Calculations on NiPdF<sub>6</sub> [R-3, No. 148] with hybrid DFT (HSE06) yield a volume of 12.3 Å³/atom.
With DFT (r2SCAN), we obtain for AlInCdTe<sub>4</sub> [I-4, No. 82] (on the lattice of ZnInAlTe4) (remark: without LO-TO splitting) a highest zone-center phonon of 323 cm-1.
Calculations on monoclinic MoY<sub>2</sub>O<sub>6</sub> with DFT (r2SCAN) yield a volume of 12.8 Å³/atom. As measured, MoY2O6 (C2/c) has a volume of 12.70 Å³/atom (diffraction).
Calculations on BeLiP [P4/nmm, No. 129] with DFT (r2SCAN) yield an electrons per atom (filled shells, P 3p) of 4.1 and a band centre from the valence band top (filled shells, P 3p) of -3.08 eV.
With r2SCAN+U, we obtain for VSrF<sub>4</sub> [C2/c, No. 15] a shear modulus of 29.8 GPa, a Young's modulus of 78.4 GPa, a Poisson ratio of 0.31, a density of 4.09 g/cm³, a hydrostatic bulk modulus of 68.5 GPa and a universal anisotropy index of 0.25.
Calculations on AgYS<sub>2</sub> [P-3m1, No. 164] (element: Ag) with r2SCAN+rVV10 yield a lowest frequency by r2SCAN with dispersion forces among the optical phonons at the zone's centre and the waves that double the cell of 19 cm⁻¹.
Calculations on a Zn<sub>i</sub> center in zinc aluminate spinel with hybrid DFT (HSE06) (remark: further charges may be stable) yield an emission width at 300 K (hole capture at charge +1) of 0.78 eV.
With DFT (r2SCAN), we obtain for lanthanum tantalate [C2/c, No. 15] (at 600 K) a frequency below which heat is carried (50%) of 69 cm-1 and a frequency below which heat is carried (90%) of 405 cm-1.
With r2SCAN+D3(BJ), we obtain for C<sub>6</sub>H<sub>2</sub>Br<sub>2</sub>N<sub>2</sub>O [P2<sub>1</sub>2<sub>1</sub>2<sub>1</sub>, No. 19] a volume of 14.0 Å³/atom. In the lab, it shows a volume of 13.87 Å³/atom (200 K, diffraction).
With r2SCAN with HSE06 band edges, we obtain for O on N's site in La2GaN3 [C2/c] (site 8f at 0.17 0.32 0.37, in equilibrium with the phases into which the crystal would decompose) a formation energy with Fermi level at valence band top (charge -1) of 3.77 eV.
With r2SCAN+rVV10, we obtain for C<sub>8</sub>H<sub>24</sub>Cl<sub>2</sub>S<sub>2</sub>Sb<sub>2</sub>Sn [P2<sub>1</sub>/c, No. 14] a field gradient Vzz (S) of 18.6 ×10²¹ V/m², a field gradient's asymmetry (S) of 0.47, a quadrupole coupling size (S) of 31.2 MHz, a highest NQR line (S) of 16.2 MHz, a field gradient Vzz (Cl) of 9.25 ×10²¹ V/m² and a field gradient's asymmetry (Cl) of 0.25.
Calculations on TiGa<sub>2</sub>F<sub>8</sub> [C2/m, No. 12] with DFT (r2SCAN) yield an energy above hull of 58 meV/atom, a cohesive energy of 4.61 eV/atom and a density of 3.86 g/cm³.
With DFT (r2SCAN), we obtain for Sr4Sn3O10 [I4/mmm] a bulk over shear modulus of 1.69, a longitudinal sound speed of 6.59 km/s, a transverse sound speed of 3.79 km/s, a mean sound speed of 4.21 km/s, a Debye temperature of 520 K and a minimum lattice thermal conductivity of 1.4 W/(m K).
Calculations on Ga<sub>4</sub>Zr<sub>3</sub> [Cmcm, No. 63] with DFT (r2SCAN) yield a states at the Fermi level per eV per atom of its element (Zr 4d) of 0.86, a states at the Fermi level per eV per atom of its element (Ga 4s) of 0.016 and a states at the Fermi level per eV per atom of its element (Ga 4p) of 0.16.
Calculations on BiNb<sub>3</sub>P<sub>6</sub>O<sub>24</sub> [R3, No. 146] with DFT (r2SCAN) yield a powder d of 1.58 pm/V, a largest d with pump and harmonic polarised alike of 2.17 pm/V and a Miller ratio of 0.113 pm/V.
Calculations on H3S2 [P1] with r2SCAN+rVV10 shifted to the HSE06 gap yield an onset of direct absorption at 1 per μm of 5.01 eV, a calculated onset above band gap of 0.35 eV, an onset of direct absorption at 10 per μm of 5.08 eV, a direct absorption at 589 nm of 0.00 per μm and an efficiency of an ideal solar cell 0.5 μm thick by direct absorption of 0.0 %.